DFT results

With DFT-PBE, we obtain for BaCeRh2P2 (P-3m1) a mean atomic volume of 21.4 Å3/atom.
Calculations on In2Se3 (C2) with HSE06+D3 yield a mean atomic volume of 24.7 Å3/atom. Measurements on In2Se3 (R-3m) find a volume of 27.85 Å³/atom (diffraction).
Calculations on wurtzite ZnS with CHGNet 0.3.0 (machine-learned potential) yield a mean atomic volume of 20.3 Å3/atom. When ZnS (P63mc) is measured, the volume is 19.81 Å³/atom (diffraction).
Calculations on rocksalt BaTe with MACE-MPA-0+D3(BJ) (machine-learned potential) yield a mean atomic volume of 42.7 Å3/atom. Experiment gives it a volume of 42.62 Å³/atom (diffraction).
Calculations on tetragonal Sr2MgH2O2 (I4/mmm) with DFT (r2SCAN) yield a mean atomic volume of 13.1 Å3/atom.
With DFT (LDA), we obtain for CaF2-type NiSi2 (external pressure of 8 GPa) a mean atomic volume of 12.3 Å3/atom. In the lab, NiSi2 (Fm-3m) at ambient pressure shows a volume of 13.17 Å³/atom (diffraction).
With SCAN, we obtain for cubic LiAu3 (Pm-3m) a mean atomic volume of 16.1 Å3/atom. In the lab, LiAu3 (Pm-3m) shows a volume of 15.68 Å³/atom (diffraction).
Calculations on SrRh2Ge2 (I4/mmm) with DFT (r2SCAN) yield a mean atomic volume of 19.1 Å3/atom.